Calculated properties

tetragonal GeS2 (I-42d, tetragonal) by DFT-r2SCAN -> me* 1.10 m₀
orthorhombic Ir4Cu2B3 (Amm2, orthorhombic) by the Boltzmann equation for a metal (on r²SCAN's electron-phonon coupling, with PBEsol's spin-orbit correction) -> electron mean free path λ at 300 K (r2SCAN, with any SOC correction) 12.9 nm, r2SCAN electron-phonon resistivity at 300 K, SOC-corrected where applicable 10.22 μΩ·cm, electrical resistivity of a square nanowire 8 nm wide at 300 K (r2SCAN, with any SOC correction) 15.2 μΩ·cm, Drude relaxation time at 300 K 18.9 fs, maximum-to-minimum directional resistivity ratio from r2SCAN with any spin-orbit coupling correction 4.99, ρph(300 K) along the best-conducting direction (r2SCAN, SOC-corrected where applicable) 7.05 μΩ·cm
cubic Mg2Si (Fm-3m, cubic), ε_biax = -2% in the (111) plane by PBEsol+D3(BJ) (remark: without LO-TO splitting) -> highest-frequency Γ mode without LO–TO splitting 324 cm-1 [experimental value: unstrained Mg2Si (Fm-3m): highest zone-centre phonon 266.9 cm⁻¹ (300 K, infrared-active TO mode)]
orthorhombic Cr2B3 (Cmcm, orthorhombic) by Meep, on r²SCAN -> wire-grid PER at 193 nm 23.4 dB, WGP transmittance at 193 nm 29 %
quartz-type GeO2, temp. 300 K by DFT-r2SCAN -> median mean free path Λ of thermal energy carriers 36 nm, median group speed of heat-conducting phonon modes 2.6 km/s, median phonon scattering time for heat-carrying modes 12 ps
orthorhombic Sc2HfS5 (Cmcm, orthorhombic) by DFT-r2SCAN -> K/μ 2.21, longitudinal speed of sound 5.31 km/s, transverse speed of sound 2.82 km/s, mean sound velocity vm 3.15 km/s, TD 327 K, amorphous limit of the lattice thermal conductivity 0.74 W/m·K
MgMnInO4 (P4122), at 600 K by r²SCAN+U -> phononic part of the thermal conductivity 6.9 W/m·K, lattice thermal conductivity without isotope scattering 6.9 W/m·K, κL at 100 nm grain size 4.7 W/m·K, phononic thermal diffusivity 2.1 mm²/s, isochoric volumetric heat capacity 3.32 MJ/(m³ K), Cv-weighted anharmonic phonon linewidth as % of frequency 3.5
rhombohedral LaCu2Si (R-3m, rhombohedral) by DFT-r2SCAN -> resistivity × MFP, worst axis 20.6 ×10⁻¹⁶ Ω m²